Within r2SCAN+rVV10, RbSnS4 (P21/c) is found to have a B/G ratio of 1.89, a longitudinal wave velocity of 3.42 km/s, a transverse sound velocity of 1.90 km/s, an average sound velocity of 2.12 km/s, a Debye temp. of 208 K and a κ_ph,min of 0.44 W m-1 K-1. Within r2SCAN+rVV10 and r2SCAN, AlGaZnTe4 (#82) is found to have a maximum longitudinal piezoelectric stress coefficient of 0.07 C/m2, a maximum longitudinal piezoelectric strain constant of 1.1 pC/N, a max. shear d coefficient of 2.2 pC/N, a hydrostatic charge coefficient d_h (absolute value) of 0.0 pC/N, an effective g_33 along the optimum direction of 11.8 mV m/N and a largest squared electromechanical coupling coefficient for thickness vibration of 0.1 %. V3CP (#63) was studied in PBEsol+DMFT at 600 K with a fixed double counting, paramagnetic, where its gap in the paramagnetic DMFT spectral function equals 0.0 eV, its DMFT mass enhancement equals 1.25, its Sommerfeld constant per formula unit calculated within DMFT equals 11.6 mJ/(mol K²), its largest single-axis instantaneous local moment from dynamical mean-field theory equals 1.82 μB and its largest dynamically screened local magnetic moment along a single axis in the paramagnetic phase (DMFT) equals 0.16 μB. Cu4BaNaKO8 (#11) was studied in r2SCAN+U, where its Wulff shape elongation equals 2.28, its flatness of the minimum-surface-energy crystal shape equals 1.54, its relative area of the most exposed facet family in the Wulff construction equals 27 %, its ⟨γ⟩_Wulff equals 0.47 J m-2, its ΔE_f (5 nm particle) equals -1.190 eV/atom and its Wulff shape sphericity Ψ equals 0.78. A H interstitial in RbH2I3O9 (#1) was studied in r2SCAN with HSE06 band edges, where its trap level E_t − E_v (+/-) equals 2.63 eV and its trap depth E_c − E_t (+/-) equals 2.21 eV. CrSr6N5 (#193) was studied in r²SCAN, where its maximum spin moment within an atomic sphere equals 0.80 μB. Ti6SnPb (P-3) (3 + 3 superlattice) was studied in GGA-PBEsol, where its mean density of states in a window of roughly ±0.4 eV centred on E_F equals 1.457 states/eV per atom. Within r²SCAN, La5CuTi2O7S5 (Pnma) is found to have an electron density-of-states effective mass of 9.2 m_0, an electron effective density of states (Nc) at 300 K of 7e+20 per cm³, an energy separation between the two lowest conduction bands of 0.00 eV, an effective mass of a hole (m*_h) of 3.3 m_0, a density of states effective mass of holes of 3.0 m_0 and a N_v at 300 K of 1.3e+20 per cm³. Within r²SCAN, SnPd4Sb3 (#44) is found to have a calculated bandgap of 0.0 eV. Within r²SCAN, ZnAuAgTi (#216) is found to have a plasma frequency ω_p of 3.77 eV, an rms electron group velocity at E_F of 4.38 ×10⁵ m/s and a resistivity–mean free path product (ρλ) of 15.6 ×10⁻¹⁶ Ω m². Within r²SCAN, V4SiC3 (P63/mmc) is found to have a ρ_el-ph (T = 300 K, lowest-resistivity direction) of 56.21 micro-ohm cm. Within r²SCAN, InAu2Er2 (#127) is found to have an ε″ (interband, 0.5 eV) of 56, an ε″ (interband, 0.75 eV) of 52, an ε″ (interband, 1 eV) of 41, an ε″ (interband, 1.25 eV) of 31, an ε″ (interband, 1.5 eV) of 23 and an ε″ (interband, 2 eV) of 14. IrNiMg2 (#225) was studied in r²SCAN, where its Fermi-level density of states g(E_F) in the presence of SOC equals 0.41 per eV per atom and its cohesive energy with SOC equals 3.83 eV/atom. tantalum diselenide (#166) was studied in r2SCAN+rVV10, where its plasma frequency ω_p equals 4.39 eV, its rms electron group velocity at E_F equals 5.47 ×10⁵ m/s, its resistivity–mean free path product (ρλ) equals 15.0 ×10⁻¹⁶ Ω m², its min. plasma freq. equals 1.69 eV, its largest principal plasma frequency equals 5.24 eV and its ρ × λ (best axis) equals 10.8 ×10⁻¹⁶ Ω m². In the lab, TaSe2 (P63/mmc) shows a plasma energy of 0.746 eV (single crystal, along c, polarised reflectivity). Within HSE06, apatite-type Mn3Ba5O12F is found to have a calculated direct band gap of 3.63 eV. Within r2SCAN+rVV10, P42/nmc HfO2(001) on R-3m BaGeF6(10-10) is found to have a work per unit area to separate the interface into two free surfaces of 0.346 J m-2, a shortest interfacial contact distance of 2.30 Å and an interface dipole potential of 1.03 eV. Within PET-OMat-S (machine-learned potential), CuV3 (#65) (P = 5 GPa) is found to have a lowest zone-centre optic mode frequency (negative when imaginary) of 93.10 cm^-1. Within HSE06, Rb2Li2P2Se6 (C2/m) is found to have a calculated bandgap of 2.3 eV. Within r²SCAN, ScTi2Mo (P4/mmm) is found to have an ε″ (interband, 3 eV) of 17 and an ε″ (interband, 5 eV) of 7.8. The Si vacancy in Ir3Si5 (#14) (at (0.26, 0.51, 0.71), Wyckoff 4e, for the growth condition that minimizes the defect's E_f) was studied in r2SCAN with HSE06 band edges, where its formation energy (charge -4, Fermi level at VBM) equals 4.56 eV. Within r²SCAN, Zr3Ni2CuAl3 (P-62m) is found to have a spectral reflectance R(λ) at 450 nm of 56 %, a spectral reflectance R(λ) at 550 nm of 58 %, a spectral reflectance R(λ) at 633 nm of 59 % and a spectral reflectance R(λ) at 650 nm of 59 %. F on Se's site in zinc-blende CdSe (F-43m) was studied in r2SCAN+rVV10 with HSE06 band edges, where its trap level E_t − E_v (+/0) equals 1.51 eV and its trap depth E_c − E_t (+/0) equals 0.01 eV. Within DD-RSH-CAM, a H interstitial defect in lanthanum dititanate (#4) is found to have an emission bandwidth at 300 K for hole capture by a center of charge 0 of 0.80 eV. Within r2SCAN + spin-orbit coupling, Hg2MgSe3 (#44) (remark: The undoped crystal's own electrons and holes change the coefficient by 10 μV/K or more up to 10¹⁸ per cm³ at 600 K and up to 10¹⁹ at 900 K, and the second set's often at heavier doping and lower temperature too. Those values, of which some even have their sign reversed, hang on the gap, and on giving electrons and holes the same relaxation time. r2SCAN usually makes a gap too narrow. HSE06 gives these bands a gap of 0.88 eV) is found to have a Seebeck coefficient S_c of the undoped material at 300 K of -651 μV K⁻¹, a Seebeck coefficient S_c of the undoped material at 600 K of -319 μV K⁻¹ and a Seebeck coefficient S_c of the undoped material at 900 K of -210 μV K⁻¹.